Simulation summary

## Ti3Mo2Au3C4 (space group P-3m1)
r2SCAN results
B_0: 212 GPa

## Nb2VZn (space group P4/mmm, tetragonal)
r2SCAN results
real part of the dielectric function at 633 nm: -0.09
ε″(633 nm): 28

## Nb3InC (space group Cmcm, orthorhombic)
r2SCAN results
ε_2 at 3 eV excluding the intraband (Drude) term: 17
ε_2 at 5 eV excluding the intraband (Drude) term: 9.4

## Sc3RuGa3Sn2 (space group P-62m, hexagonal)
r2SCAN results
remark: metallic, and in good metals electrons carry most of the heat
B/G: 1.82
longitudinal elastic wave velocity (v_l): 4.78 km s⁻¹
transverse sound velocity: 2.69 km s⁻¹
mean sound velocity v_m: 3.00 km s⁻¹
T_D: 331 K
minimum lattice thermal conductivity: 0.78 W m⁻¹ K⁻¹

## C15 CaAl2 (space group Fd-3m)
optB86b-vdW results
rigidity modulus μ of the isotropic aggregate: 42.5 GPa
Young's modulus (isotropic average): 103 GPa
ν (polycrystalline): 0.210
elastic constant C11: 117 GPa
elastic constant C12: 30.0 GPa
elastic constant C13: 30.0 GPa
expt.: Young's modulus 85.5 GPa (nanoindentation), C11 97 GPa

## Ag2PdF5 (space group C2/c, monoclinic)
r2SCAN results
energy above hull (E_hull): 0.0 meV per atom
crystal binding energy relative to isolated atoms: 3.15 eV atom⁻¹
crystallographic density D_x: 6.05 g/cm³

## Li2BaO2 (space group P-3m1, trigonal)
HSE06 results
heat of formation: -2.07 eV atom⁻¹

## TaCrPt6 (space group P4/mmm, tetragonal)
r2SCAN results
Drude plasma frequency: 3.52 eV
rms electron group velocity at E_F: 3.50 ×10⁵ m/s
figure of merit ρ_0λ: 15.9 ×10⁻¹⁶ Ω m²
minimum plasma frequency: 3.14 eV
maximum plasma frequency: 3.69 eV
ρ_0λ along the best axis: 14.7 ×10⁻¹⁶ Ω m²